We ran HSE06 on Cd3 Mg2 Se1 Te4 [R3m, No. 160] (biaxially strained by +0.8% in the (10$\bar{1}$0) plane) and found that its c is 56.03 Å, its density is 4.821 g cm⁻³, its average nearest-neighbor distance is 2.757 Å, its shortest Cd–neighbor distance in the first coordination shell is 2.738 Å, its longest Cd–X distance (X = first-shell neighbor) is 2.850 Å and its (10$\bar{1}$0) out-of-plane strain is -0.766 %.

When Ag1 Br2 Cl1 Ga1 H2 Si3 [P$\bar{1}$, No. 2] is calculated with r2SCAN, the density is 3.44 g cm⁻³, the energy relative to competing phases is 62 meV atom⁻¹ and the cohesive energy is 3.21 eV atom⁻¹.

When CuO [P42/mmc] (temperature: 300, mass of: O, mass: 4.0) is calculated with Boltzmann equation in r²SCAN+U, with O's mass set to 4, the average phonon linewidth-to-frequency ratio at 300 K from the r2SCAN+U Boltzmann transport equation with the mass of one element modified is 0.60 %, the fraction of κ$_{L}$ due to wave-like tunneling at 300 K from the r2SCAN+U Boltzmann transport equation with one element's atomic mass altered is 0.36 %, the four-phonon scattering fraction for heat-carrying phonons at 300 K (BTE, r2SCAN+U, one element's mass changed) is 6.8 % and the mean free path above which phonons carry half of the heat at 300 K (Boltzmann transport equation, r²SCAN+U, altered mass for one element) is 99.2 nm.

When hole-type charge carriers in Ba1 O1 S1 Zn1 [Cmcm, No. 63] is calculated with r²SCAN with spin–orbit coupling, the highest power factor normalised by the relaxation time at 300 K is 4.9 ×10¹⁰ W/(m K² s), the highest power factor normalised by the relaxation time at 600 K is 13 ×10¹⁰ W/(m K² s) and the highest power factor normalised by the relaxation time at 900 K is 26 ×10¹⁰ W/(m K² s).

When Au1 Rh2 Sc6 [Immm, No. 71] is calculated with r2SCAN, the calculated band gap is 0.00 eV.

We ran r2SCAN on olivine LiMgPO$_{4}$ and found that its B$_{0}$ is 97 GPa.

We ran r2SCAN on rutile SnO2 [P42/mnm] and found that its elastic modulus c$_{11}$ is 254 GPa, its elastic modulus c$_{12}$ is 174 GPa, its elastic modulus c$_{13}$ is 152 GPa, its elastic modulus c$_{33}$ is 438 GPa, its elastic modulus c$_{44}$ is 99.5 GPa and its elastic modulus c$_{66}$ is 205 GPa. When it is measured, the C11 is 261.7 GPa (cassiterite (rutile structure), 298 K), the C12 is 177.2 GPa (single crystal), the C13 is 155.5 GPa (cassiterite (rutile structure), 298 K), the C33 is 449 GPa (single crystal, ultrasonic pulse superposition), the C44 is 103.1 GPa (cassiterite (rutile structure), 298 K) and the C66 is 207.4 GPa (cassiterite (rutile structure), 298 K).

We ran HSE06 on a randomly mixed alloy of Ga$_{1.75}$Sb$_{0.25}$O$_{3}$ [C2/m, No. 12] (remark: The cell didn't keep the structure that is given, since its atoms moved up to 1.1 Å from their sites, so its values are those of a distorted form) and found that its calculated band gap is 2.51 eV.

We ran r2SCAN on ScHfGa4 [Immm] and found that its plasma frequency is 4.63 eV, its v$_{F}$,rms is 7.21 ×10⁵ m/s, its resistivity–mean free path product (ρλ) is 17.3 ×10⁻¹⁶ Ω m², its min. plasma freq. is 3.37 eV, its highest plasma frequency ω$_{p}$ in any direction is 6.41 eV and its resistivity × MFP along the best axis is 9.34 ×10⁻¹⁶ Ω m².

We ran r²SCAN+U+rVV10 on NiCo2O6 [C2/m] and found that its exfoliation energy is 22.5 meV Å⁻², its E$_{exfoliation}$ is 51 meV atom⁻¹, its ionisation energy I of the free-standing layer is 8.81 eV and its depth of the monolayer conduction band minimum below the vacuum level is 7.14 eV.

We ran mTASK on Al2 As3 Ga2 P1 [Pmm2, No. 25] and found that its calculated band gap is 2.19 eV.

When a Hf dopant on a Si site paired with a vacancy on the Si sublattice (Hf$_{\mathrm{Si}}$–V$_{\mathrm{Si}}$) in β-Si$_{3}$N$_{4}$ is calculated with PBE0 (remark: Hf_Si–v_Si(-4) may not be converged; Hf_Si–v_Si can rearrange into a lower defect; v_Si(-4) may not be converged; v_Si can rearrange into a lower defect), the binding energy for Hf$_{\mathrm{Si}}^{0}$ + V$_{\mathrm{Si}}^{-4}$ → (Hf$_{\mathrm{Si}}$–V$_{\mathrm{Si}}$)$^{-4}$ (positive means attraction) is 2.35 eV.

When a vacancy on the F sublattice (V$_{\mathrm{F}}$) in F2 O3 Te2 [P$\bar{1}$, No. 2] (Wyckoff position 2i (0.39, 0.8, 0.52)) is calculated with r²SCAN+rVV10 with HSE06 band edges (remark: further charges may be stable), the (+1/-1) level relative to the valence band maximum is 2.86 eV and the (+1/-1) level's depth below the conduction band minimum is 1.80 eV.

We ran HSE06 on monoclinic Ga$_{2}$S$_{3}$ (+3.38% [001]/[010] shear strain) and found that its average nearest-neighbor distance is 2.245 Å, its shortest S–neighbor distance in the first coordination shell is 2.197 Å and its longest S–X distance (X = first-shell neighbor) is 2.343 Å.

We ran HSE06 on an O self-interstitial (O$_{\mathrm{i}}$) in O5 V2 [Pnma, No. 62] and found that its (+4/+2) level relative to the valence band maximum is 0.27 eV, its (+4/+2) level's depth below the conduction band minimum is 3.30 eV, its (+2/0) level relative to the valence band maximum is 2.36 eV and its (+2/0) level's depth below the conduction band minimum is 1.20 eV.

We ran r²SCAN+rVV10 on Ag1 Br3 Cs4 [Cmmm, No. 65] and found that its m$_{e}$* along a is 0.49 m_0, its c-axis electron effective mass is 0.58 m_0 and its electron m* (∥ b) is 1.9 m_0.

We ran r2SCAN on Cs2KSrPb2Po(CO3)2F3 [P3m1] and found that its density is 5.25 g cm⁻³, its energy relative to competing phases is 35 meV atom⁻¹ and its cohesive energy is 4.67 eV atom⁻¹.

We ran PBEsol+D3(BJ) on Ag1 C2 Na1 [P4/mmm, No. 123] and found that its calculated direct band gap is 1.825 eV.

We ran HSE12s on a Zn dopant on a Ni site (Zn$_{\mathrm{Ni}}$) in Ni1 Rh3 [Pm$\bar{3}$m, No. 221] (substitution level 1/8) (remark: doubtful) and found that its total spin moment per cell is 23.39 Bohr magnetons.

When Fe1 Pt4 Zn3 [Pmma, No. 51] is calculated with r2SCAN, the nearest-neighbour Pt–Zn distance is 2.65 Å and the nearest-neighbour Fe–Pt distance is 2.66 Å.

When interstitial Li in NaLi2CuBr4 [I-42m] (in equilibrium with the phases into which the crystal would decompose) is calculated with r²SCAN+rVV10 with HSE06 band edges (remark: further charges may be stable), the formation energy ΔE$_{f}$ with the Fermi level at the center of the bandgap is 2.12 eV.

We ran r2SCAN on C2 Cs1 N7 O6 [P$\bar{1}$, No. 2] and found that its E$_{hull}$ is 728 meV atom⁻¹, its cohesive energy is 4.24 eV atom⁻¹ and its density is 2.46 g cm⁻³.

We ran r²SCAN+rVV10 on an As2 Hg1 K4(10$\bar{1}$4) slab [R$\bar{3}$m, No. 166] (terminated by K over As) and found that its surface formation energy is 0.33 J/m².

When Ag1 Ga1 Hg2 S4 [Pmn2$_{1}$, No. 31] is calculated with DD-r²SCANH with spin-orbit coupling, the calculated band gap is 1.41 eV.